r2SCAN meta-GGA predicts that tetragonal NiCoSrP₂ [I4̄m2] has a volume of 16.7 Å3/atom. r2SCAN meta-GGA predicts that cubic TaNiF₆ [Fm3̄m] has a D_calc of 4.569 g cm⁻³, an average nearest-neighbor distance ⟨dNN⟩ of 1.961 Å, a unit-cell edge length a of 8.011 Å and a Ni-site bond length averaged over the 6 nearest neighbours of 2.059 Å. r2SCAN+rVV10 predicts that triclinic C₁₆H₁₂Cl₂O₂ [P1̄] has an electron effective mass of 14.00 m_0. In the lab, Ni3Al (Pm-3m) shows a C44 of 125 GPa (quoted from Yoo). r2SCAN0 predicts that gamma′-trinickel aluminide has an elastic constant C33 of 215 GPa, an elastic constant C44 of 148 GPa and an elastic constant C66 of 148 GPa.